Computed values

According to HSE06, rhodium diarsenide (space group P2₁/c) has a theoretical energy gap of 0.7 eV. In the lab, it shows an optical gap of 1.15 eV (300 K, direct).
At the HSE06 level, Sc₃RuGaAl₂Ge₂ (space group Amm2) shows a theoretical energy gap of 0.0 eV.
At the HSE06 level, NpCuAsH (space group P4/nmm) shows a theoretical energy gap of 0.0 eV.
At the HSE06 level, Tl₅BiTe₄ (space group C2/m) shows a theoretical energy gap of 0.6 eV.
At the HSE06 level, SnGeSi₆ (space group P4̄2m) ((001) biaxial strain, ε = +2.4%) shows a theoretical energy gap of 0.7 eV.
At the PBE0 level, Cd₄P₂I₃ (space group Pbca) (geometry optimized at the r²SCAN+rVV10 level) shows a theoretical energy gap of 3.0 eV.
According to HSE06, Y₆C₂Te₃S (space group C2/m) has a theoretical energy gap of 0.0 eV.
At the r²SCAN+rVV10 level, Cd4P2IBr (space group I-42m) shows a theoretical energy gap of 1.4 eV.
According to HSE06, Th₃GeO₄ (space group R3̄m) has a theoretical energy gap of 0.6 eV.
According to GW (G0W0 from HSE06), 4H-germanium (space group P6₃/mmc) has a theoretical energy gap of 0.7 eV.
According to HSE06, Sc₄As₂Se₃ (space group C2/m) has a theoretical energy gap of 0.7 eV.
At the HSE06 level, zinc blende chromium nitride shows a theoretical energy gap of 0.0 eV.
According to r²SCAN+rVV10, Nb₅Te₈ (space group P312) has a theoretical energy gap of 0.0 eV.
According to HSE06, C₁₆H₂₆Cl₂N₂O₁₆ (space group P1̄) has a theoretical energy gap of 3.9 eV.
According to r2SCAN, Ti₂Zn₂Sn (space group Cmmm) has a theoretical energy gap of 0.0 eV.
At the HSE06 level, holmium oxysulfide (space group P3̄m1) (remark: 4f levels left out) shows a theoretical energy gap of 4.1 eV.
According to HSE12, Pd₂CuSn₄ (space group R3̄m) ((101̄0) biaxial strain, ε = +0.8%) has a theoretical energy gap of 0.0 eV.
According to HSE06, BaCaCdAs₂ (space group Cmc2₁) has a theoretical energy gap of 1.4 eV.
According to TPSSh, RbKAu2SeS (space group Amm2) (+1% biaxial strain in the (001) plane) has a theoretical energy gap of 2.7 eV.
At the HSE06 level, K₃(S₂O₇)(HSO₄) (space group P2₁/c) shows a theoretical energy gap of 7.3 eV.
At the HSE06 level, C1b MnPtSn shows a theoretical energy gap of 0.0 eV.
At the OFR2 level, tricobalt tetrasulfide (space group Fd3̄m) shows a theoretical energy gap of 0.1 eV.
At the r2SCAN level, Ca₁₁GaP₉ (space group Iba2) shows a theoretical energy gap of 1.8 eV.
According to HSE06, Tl2GaTi(AsO4)3 (space group Cc) has a theoretical energy gap of 2.8 eV.
According to HSE06, OsBr₆F₂ (space group P2₁/c) has a theoretical energy gap of 1.7 eV.
At the AM05 level, Ga₃Al₂N₅ (space group I4̄m2) shows a theoretical energy gap of 2.4 eV. Experiment gives Al0.4Ga0.6N (alloy, wurtzite, P63mc) a band gap of 4.22 eV (film, 295 K, optical transmission).
According to HSE06, CaLaV₂O₆ (space group Pm) has a theoretical energy gap of 1.6 eV.
At the HSE03 level, NiAl₂ (space group P6̄2m) shows a theoretical energy gap of 0.0 eV.
According to r²SCAN+D4, Au₃Al₂ (space group Pnma) has a theoretical energy gap of 0.0 eV.
According to r2SCAN, ScTi₃Ag₄ (space group I4mm) has a theoretical energy gap of 0.0 eV.
According to HSE06, Al₂PAs (space group P4̄m2) has a theoretical energy gap of 1.9 eV.
At the HSE06 level, LiScNiPb (space group F4̄3m) shows a theoretical energy gap of 0.5 eV.